{"formula": "LiSn3", "sg": "Pm-3m", "xc": "isotropic Eliashberg theory in PBEsol", "isotropic Migdal–Eliashberg critical temperature [K]": 5.8}
{"formula": "BaPd2Si2", "sg": "I4/mmm", "xc": "r2SCAN meta-GGA", "total magnetic moment per atom [μ_B/atom]": 0.00}
{"formula": "W", "sg": "Im-3m", "xc": "DFT (PBE)", "average volume per atom [Å3/atom]": 16.0, "measured": "volume = 15.85 Å³/atom (diffraction)"}
{"formula": "Al3Ba2Ge3H3Sr", "sg": "R3", "xc": "PET-OMAD-S (machine-learned potential)", "heat of formation [eV atom⁻¹]": -0.55}
{"formula": "AgBe2InTe4", "sg": "I-42m", "xc": "r2SCAN+rVV10", "theoretical density [g/cm³]": 5.66, "energy above the convex hull of competing phases [meV/atom]": 51, "E_coh [eV atom⁻¹]": 3.29}
{"formula": "MnFe2S4", "sg": "I-42m", "xc": "r2SCAN+rVV10", "theoretical density [g/cm³]": 3.42, "energy above the convex hull of competing phases [meV/atom]": 74, "E_coh [eV atom⁻¹]": 4.30}
{"formula": "Al3GaN4", "sg": "P3m1", "xc": "DFT (PBEsol)", "electron effective mass m* [m0]": 0.27}
{"formula": "CaGeNi", "sg": "P4/nmm", "xc": "r2SCAN meta-GGA", "spectral bandwidth of optical hyperbolicity [eV]": 0.00, "C*": 13, "CIELAB L*": 75, "CIELAB red–green component": -7, "b* component in CIE L*a*b* color space": 11, "minimum principal-axis plasma energy ħω_p,min [eV]": 2.74}
{"formula": "Au3CaGe", "sg": "P4/nmm", "xc": "r2SCAN meta-GGA", "rigidity modulus [GPa]": 20, "Young's modulus (Y) [GPa]": 56}
{"formula": "rocksalt rubidium bromide", "case": "under an applied pressure of 4.5 GPa", "xc": "DFT (PBE)", "νH": 0.378, "measured": "RbBr (Fm-3m) at ambient pressure: Poisson's ratio = 0.29 (polycrystal, 298 K)"}
{"formula": "Ba3In2N4", "sg": "Pnna", "xc": "r2SCAN meta-GGA", "static relative permittivity": 32.8}
{"formula": "GeRuTi", "sg": "Ima2", "xc": "r2SCAN meta-GGA", "average volume per atom [Å3/atom]": 14.8}